First-principles data

Q: What does DFT-PBEsol give for wurtzite BP in P63mc?
A: The bulk modulus is 170 GPa.
Measurements on BP (diamond-like, F-43m) find a bulk modulus of 174 GPa.

Q: What does PBEsol on HSE06 bands + SOC give for AlSb in F-43m (+5.4% shear strain between [001] and [110])?
A: The electron mobility at 300 K (mean over directions) is 302.9 cm²/(V s) and the hole mobility at 300 K (mean over directions) is 1127 cm²/(V s).
In experiments on unstrained AlSb (F-43m), the electron mobility is 200 cm²/(V s) (295 K, Hall mobility). In experiments on unstrained AlSb (zincblende, F-43m), the hole mobility is 400 cm²/(V s) (300 K).

Task: estimate the DFT-PBEsol result for 3R-CuLaO₂ (pressure: 16 GPa).
Answer: volume 15.8 Å³/atom
As measured, CuLaO2 (R-3m) at ambient pressure has a volume of 18.10 Å³/atom (diffraction).

Q: What does PBE+D3(BJ) give for a two-dimensional crystal of BiSbSeTe₂ in R3m (1 monolayer)?
A: The cleavage energy is 0.47 J/m2.

Task: estimate the DFT-r2SCAN result for AlCuNi₅Mn in Immm.
Answer: density 8.15 g/cm³, energy above competing phases 37 meV/atom, cohesive energy 4.51 eV/atom and states at Fermi level 0.60 per eV per atom

Q: What does DFT-r2SCAN give for HgRhCaH in P6̄m2?
A: The net moment is 0.00 μB/atom.

Q: What does rigid-ion Morse (force field) give for ordered Sn₀.₂₅Si₀.₅Ge₀.₂₅O₂ in P1?
A: The elastic Debye temperature is 300.4 K.

Q: What does PET-OMat-S (machine-learned potential) give for PtGeO2 in R-3m?
A: The elastic constant C44 is 42.01 GPa, the Poisson's ratio (Hill average) is 0.362, the longitudinal speed of sound in a polycrystal is 4.494 km/s, the transverse speed of sound in a polycrystal is 2.090 km/s and the elastic Debye temperature is 300.4 K.

Task: estimate the r2SCAN+U, with Eu²⁺ and U = 5 eV result for ZnEuAsF in P4/nmm.
Answer: position of the lowest empty 4f level by r2SCAN+U 9.9 eV and position of the highest filled 4f level by r2SCAN+U -0.8 eV

Task: estimate the RPBE result for alpha-aluminium (+1% (110) biaxial strain, out-of-plane dimension fixed).
Answer: density of states within about 0.2 eV of the Fermi level 0.417 states/eV per atom, mean Fermi velocity 14.49 10⁵ m/s, Drude plasma energy (mean over directions) 12.47 eV, resistivity times mean free path, ρλ (mean over directions) 5.054 10⁻¹⁶ Ω m², energy relative to the unstrained cell 1.637 meV/atom and mean in-plane stress, positive in tension 1.623 GPa
Experiment gives unstrained Al (Fm-3m) a product of resistivity and mean free path of 7.6 10⁻¹⁶ Ω m² (single crystal, by Fuchs' model, residual resistivity against thickness). Experiment gives unstrained Al (fcc, Fm-3m) a plasma energy of 14.75 eV (optical).

Q: What does DFT-r2SCAN give for Sn₂InBa in P4/mmm?
A: The net moment is 0.00 μB/atom.

Task: estimate the DFT-r2SCAN result for L12 ZrPt3 in Pm-3m.
Answer: resistivity at 300 K of a square wire 8 nm wide in r2SCAN 45.7 μΩ cm

Q: What does r2SCAN+D4 give for Bi₂Sb₂SI₂ in C2/m?
A: The theoretical least direct gap is 0.41 eV.

Q: What does HSE06@PBE give for ZnAl2O4 spinel in Fd-3m (+3% biaxial strain in the (001) plane)?
A: The theoretical smallest direct gap is 5.434 eV.

Task: estimate the RPBE result for the (011) facet of orthorhombic rhodium monogermanide.
Answer: adsorption energy of CH3 by RPBE 0.56 eV

Task: estimate the MACE-MPA-0 (machine-learned potential) result for ordered Hf₀.₅Zr₀.₅Ge₀.₅Si₀.₅O₄ in P2 (2/2 SL).
Answer: volume 10.4 Å³/atom

Task: estimate the DFT-HSE06 result for a two-dimensional crystal of ordered BiSbSe₀.₅S₁.₅Te.
Answer: theoretical band gap 1.55 eV

Q: What does DFT-r2SCAN give for ZrOsSb in F-43m?
A: The density is 10.48 g/cm³, the energy above competing phases is 72 meV/atom, the cohesive energy is 5.92 eV/atom and the states at Fermi level is 1.28 per eV per atom.

Task: estimate the HSE03 result for In2AsSb in P3m1 (-3% uniaxial strain along [0001]).
Answer: theoretical band gap 0.00 eV
As measured, InAs0.50Sb0.50 (alloy, zinc blende, F-43m) has a band gap of 0.11 eV (film, 5 K, magneto-infrared transmission).

Q: What does DFT (LDA) give for AlCuNi in P3m1?
A: The energy of formation is -0.15 eV/atom.

Task: estimate the EAM (force field) result for Al₂CuAg in P2/m (remark: doubtful: it relaxed to a cell whose proportions differ from the given one's by over 8%).
Answer: bulk modulus 121 GPa

Task: estimate the r2SCAN+rVV10 result for IrO₂H in Pmn2₁.
Answer: volume 8.4 Å³/atom

Q: What does DFT-PBEsol give for MgHgS2 in P-4m2 (on the lattice of CdHgS2)?
A: The lowest optical phonon at the zone centre (negative if imaginary) is 56.51 cm⁻¹.

Task: estimate the VASP (PBE+U) result for Sb in GaN.
Answer: level above the valence edge 0.8243 eV, barrier to hole capture 0.306 eV, DLTS peak temperature 472 K and radiative electron capture coefficient 2.43 10⁻¹³ cm³/s

Task: estimate the DFT-PBEsol result for hcp rhenium.
Answer: volume 14.6 Å³/atom
Experiment gives it a volume of 14.71 Å³/atom (diffraction).

Task: estimate the DFT-r2SCAN result for Pt₅Ba in P6/mmm.
Answer: density 15.90 g/cm³, cohesive energy 5.64 eV/atom and states at Fermi level 0.50 per eV per atom
Experiment gives it a density of 16.21 g/cm³ (CaCu5 type, X-ray density, X-ray powder diffraction).

Q: What does DFT-r2SCAN give for ZnHgBaSb₂ in Pnma?
A: The energy of formation is -0.59 eV/atom.

Q: What does DFT-PBE give for Ba3Zr2Te7 in I4/mmm?
A: The density of states within about 0.4 eV of the Fermi level is 0.204 states/eV per atom.

Q: What does DFT-r2SCAN give for LiAsTe₂ in Cc?
A: The hole mass in the heaviest direction is 2.37 mₑ, the holes' distance to the next band at their edge is 0.88 eV, the electrons' least distance to the next band, among the states near their edge is 1.19 eV, the holes' least distance to the next band, among the states near their edge is 0.00 eV, the distance from the electrons' edge to the other spin's is 0.00 eV and the distance from the holes' edge to the other spin's is 0.00 eV.

Task: estimate the DFT-r2SCAN result for ScGaN2 in P3m1.
Answer: mean electron mass 0.27 m_e

Q: What does DFT-r2SCAN give for Gd(SeO3)F in P21/m?
A: The density is 4.82 g/cm³, the energy above competing phases is 27 meV/atom and the cohesive energy is 5.17 eV/atom.

Task: estimate the PBE0 result for CsCl-type CsAu in Pm-3m.
Answer: net moment 0.00 μB/atom